Computed values

Formula & Symmetry & Case & Method & Linear CTE α$_{avg}$ (300 K) [10⁻⁶/K] & Macroscopic Grüneisen parameter at 300 K & Heat capacity at 300 K under constant pressure [J/(mol K)] & Standard entropy at 298.15 K [J/(mol K)] & expt. \\
\hline
cubic carbon (C) & Fd$\bar{3}$m & at 3 GPa & DFT-PBE & 1.052 & 0.758 & 6.306 & 2.391 & C (Fd-3m) at ambient pressure: standard entropy = 2.4 J/(mol K) (298.15 K, evaluated table of thermochemical data); C (diamond, Fd-3m) at ambient pressure: linear thermal expansion coefficient = 1 10⁻⁶/K (300 K, type IIa), Grüneisen parameter = 1.1 (293 K, from expansion), heat capacity = 6.1 J/(mol K) (298.15 K) \\